{"formula": "PdIn2", "sg": "Fm-3m", "xc": "r2SCAN", "mean coefficient of linear thermal expansion at T = 300 K [ppm/K]": 14.10, "Grüneisen parameter at 300 K": 2.036, "constant-pressure heat capacity (Cp) at 300 K [J/(mol K)]": 75.54, "entropy at 298.15 K [J/(mol K)]": 128.34}
{"formula": "LaCuOS", "sg": "P4/nmm", "xc": "r2SCAN", "mean coefficient of linear thermal expansion at T = 300 K [ppm/K]": 16.11, "Grüneisen parameter at 300 K": 1.944, "constant-pressure heat capacity (Cp) at 300 K [J/(mol K)]": 92.32, "entropy at 298.15 K [J/(mol K)]": 126.28}
{"formula": "rock-salt GaN", "sg": "Fm-3m", "xc": "LDA", "mean coefficient of linear thermal expansion at T = 300 K [ppm/K]": 12.10, "Grüneisen parameter at 300 K": 2.521, "constant-pressure heat capacity (Cp) at 300 K [J/(mol K)]": 40.82, "entropy at 298.15 K [J/(mol K)]": 38.80, "measured": "GaN (P63mc): heat capacity 35.2 J/(mol K), standard entropy 36.5 J/(mol K) (powder, 298 K, heat-capacity calorimetry); GaN (hexagonal, P63mc): linear thermal expansion coefficient 5.59 10⁻⁶/K"}
{"formula": "NiPt2Te6", "sg": "No. 148", "xc": "PET-OMAD-S (machine-learned potential)", "mean coefficient of linear thermal expansion at T = 300 K [ppm/K]": 6.493, "Grüneisen parameter at 300 K": 0.730, "constant-pressure heat capacity (Cp) at 300 K [J/(mol K)]": 217.89, "entropy at 298.15 K [J/(mol K)]": 364.68}
{"formula": "Fe3TiSi2", "sg": "No. 164", "xc": "PBEsol", "mean coefficient of linear thermal expansion at T = 300 K [ppm/K]": 7.355, "Grüneisen parameter at 300 K": 1.747, "constant-pressure heat capacity (Cp) at 300 K [J/(mol K)]": 127.20}
{"formula": "rock-salt YSb", "sg": "No. 225", "xc": "r2SCAN", "mean coefficient of linear thermal expansion at T = 300 K [ppm/K]": 10.35, "Grüneisen parameter at 300 K": 1.469, "constant-pressure heat capacity (Cp) at 300 K [J/(mol K)]": 48.94, "entropy at 298.15 K [J/(mol K)]": 78.24}
{"formula": "AlInSi2O7", "sg": "C2", "xc": "PET-OMAD-S (machine-learned potential)", "mean coefficient of linear thermal expansion at T = 300 K [ppm/K]": 3.537, "Grüneisen parameter at 300 K": 0.694, "constant-pressure heat capacity (Cp) at 300 K [J/(mol K)]": 182.3, "entropy at 298.15 K [J/(mol K)]": 167.2}
{"formula": "WC-type TaN", "xc": "PBEsol", "mean coefficient of linear thermal expansion at T = 300 K [ppm/K]": 4.099, "Grüneisen parameter at 300 K": 1.546, "constant-pressure heat capacity (Cp) at 300 K [J/(mol K)]": 37.30, "entropy at 298.15 K [J/(mol K)]": 33.90, "measured": "TaN (hcp): linear thermal expansion coefficient 3.6 10⁻⁶/K; TaN (phase not stated): heat capacity 9.7 cal/(mol K) (293 K), standard entropy 41.8 J/(mol K) (single crystal, 298 K)"}